Simulation summary

Y4C3 (I-43d); r2SCAN + spin-orbit coupling (remark: The undoped crystal's own electrons and holes change the coefficient by 10 μV/K or more up to 10¹⁸ per cm³ at 900 K, and the second set's often at heavier doping and lower temperature too. Those values hang on the gap, and on giving electrons and holes the same relaxation time. r2SCAN usually makes a gap too narrow. HSE06 gives these bands a gap of 1.13 eV); intrinsic Seebeck coefficient at 600 K with DOS scattering 237 uV/K; intrinsic Seebeck coefficient at 900 K with DOS scattering 219 uV/K
Ca2MnSbO6 (P-1); r2SCAN+U; T_N 15 K; mean-field critical temperature 22 K; paramagnetic Curie–Weiss temperature 1.5 K; total magnon bandwidth W_mag 4.1 meV; maximum magnon propagation speed 1.2 km/s; minimum magnon velocity v_min 0.41 km/s
MnFeRhGa (P-4m2); DFT-r2SCAN; magnetic moment at the Fe site 2.48 Bohr magnetons; magnetic moment at the Rh site 0.05 Bohr magnetons
K2FePu3O12 (C2/m); r2SCAN+U; magnetic moment at the Fe site 3.91 Bohr magnetons
Ruddlesden–Popper Sr3Ti2O7, +1.6% biaxial strain in the (001) plane; AK13; ε_∞ (isotropic average) 4.849; orientationally averaged refractive index in the long-wavelength limit 2.202; extraordinary minus ordinary refractive index -0.034; vs expt.: unstrained Sr3Ti2O7 (I4/mmm): electronic permittivity 4.7 (powder, infrared reflectivity fit)
TiNiRhPt (Pmmm); r2SCAN + spin-orbit coupling; Ti orbital moment for magnetization along the c axis -0.004 Bohr magnetons; orbital magnetic moment of nickel with spins along the b axis 0.029 Bohr magnetons
P42/mnm GeO2(100) on Pm-3m SrZrO3(100); r2SCAN+rVV10 with HSE06 band edges; valence band offset (GeO2 relative to SrZrO3) -1.42 eV; conduction band offset (GeO2 relative to SrZrO3) -2.52 eV
AgCd2InS4 (I-42m), hole-type charge carriers; r2SCAN + spin-orbit coupling (remark: The undoped crystal's own electrons and holes change the coefficient by 10 μV/K or more up to 10¹⁸ per cm³ at 900 K, and the second set's often at heavier doping and lower temperature too. Those values hang on the gap, and on giving electrons and holes the same relaxation time. r2SCAN usually makes a gap too narrow. HSE06 gives these bands a gap of 1.77 eV); thermopower S with 1e+18 carriers/cm³ at 900 K 729 uV/K; thermopower S with 1e+19 carriers/cm³ at 900 K 550 uV/K; thermopower S with 1e+20 carriers/cm³ at 900 K 355 uV/K; thermopower S with 1e+21 carriers/cm³ at 900 K 175 uV/K
PtIrTe3 (R-3m); r2SCAN+D4; D_calc 10.74 g/cm³; energy relative to competing phases 48 meV/atom; density of states at the Fermi energy 0.54 per eV per atom
LaMg2Ni2(010) surface (C2/m), LaMg2Ni2-terminated, with LaMg2Ni2 beneath; DFT-r2SCAN; displacement of surface nickel atoms away from the middle of the slab -0.18 Å; displacement of surface magnesium atoms away from the middle of the slab 0.02 Å; displacement of surface lanthanum atoms away from the middle of the slab -0.12 Å
GeSi5C6 (P3m1); r2SCAN+rVV10; modulus of elasticity in shear 195 GPa; Young's modulus (Y) 453 GPa
Al3Pu(BO3)4 (C2); DFT-r2SCAN; magnitude of m_s(Pu) with SOC 4.27 Bohr magnetons; net spin moment μ_S from a spin-orbit calculation 4.85 μB per formula unit